With a learned potential, we obtain for Se-Si-Ga glass (17 at.% Si and 13 at.% Ga, balance Se) a mass density ρm of 3.733 g cm⁻³, an atomic density (N) of 32.525 atoms/nm³ and a mean coordination number (MCN) of 2.657. With r²SCAN, we obtain for In2ScB2N5 (Cm) a CBM effective mass of 0.33 mₑ. Calculations on CaAgAu (C2/m, monoclinic) with r²SCAN yield an elastic modulus c11 of 97.5 GPa, an elastic modulus c12 of 57.5 GPa, an elastic modulus c13 of 51.8 GPa, an elastic modulus c22 of 101 GPa, an elastic modulus c23 of 66.1 GPa and an elastic modulus c33 of 68.9 GPa. With r2SCAN+rVV10, we obtain for a film of orthorhombic Ni3B(001) on rhombohedral NaHoS2(0001) a minimum distance across the interface d_min of 2.23 Å and an interface dipole barrier of 3.72 eV. Experiment gives Ag2WO4 (Fd-3m) a band gap of 3.21 eV (powder, diffuse reflectance). With r²SCAN, we obtain for gamma-Ag2WO4 a theoretical Eg^dir (with SOC) of 2.03 eV. With r²SCAN, we obtain for ZrTiCr2Fe2 (Cm, monoclinic) a Fermi-level DOS projected onto Zr 4d orbitals (per eV per Zr atom) of 0.46, a Fermi-level DOS projected onto Ti 3d orbitals (per eV per Ti atom) of 0.48, a Fermi-level DOS projected onto Cr 3d orbitals (per eV per Cr atom) of 0.64 and a Fermi-level DOS projected onto Fe 3d orbitals (per eV per Fe atom) of 0.42. With r2SCAN+rVV10, we obtain for KHg2F6 (C2/m, monoclinic) an energy per unit area required to peel a layer from the bulk of 26.0 meV/Å², an energy cost per atom of exfoliating a layer of 91 meV/atom, a monolayer density of states at the Fermi level of 0.24 per eV per atom, a single-layer work function Φ of 7.20 eV and a monolayer thickness t (top to bottom atomic plane) of 3.35 Å. Calculations on a vacancy on the boron sublattice in NaBS2O8 (P2/c, monoclinic) (in the growth limit that most favours this defect) with r2SCAN with HSE06 band edges (remark: further charges may be stable) yield a formation energy (charge +1, Fermi level at VBM) of 3.29 eV, a formation energy (charge 0, Fermi level at VBM) of 4.42 eV, a formation energy (charge -1, Fermi level at VBM) of 6.81 eV, a formation energy (charge -2, Fermi level at VBM) of 9.16 eV and a formation energy (charge -3, Fermi level at VBM) of 14.14 eV. Calculations on Ho3GaO6 (Cmc21) with HSE yield an ε∞ of 3.69, a refractive index n of 1.92, a birefringence Δn of 0.036, a normal-incidence reflectance below the band gap of 0.099 and an electronic polarizability of 14.6 Å³ per formula unit. Calculations on Ru2AuAl3 (P4/mmm) with r²SCAN yield a density of states at the Fermi energy including spin-orbit interaction of 0.21 per eV per atom. With r²SCAN, we obtain for SrCu3Ru4O12 (Im-3) a dNN(Cu–O) of 1.92 Å, a dNN(Ru–O) of 2.00 Å and a dNN(Sr–O) of 2.66 Å. Calculations on AgAu6Al (P4/mmm, tetragonal) with r²SCAN yield a lightness (L*) of 83, a CIE a* of 7, a CIE 1976 b* coordinate of 9 and a C* (CIELAB color) of 11.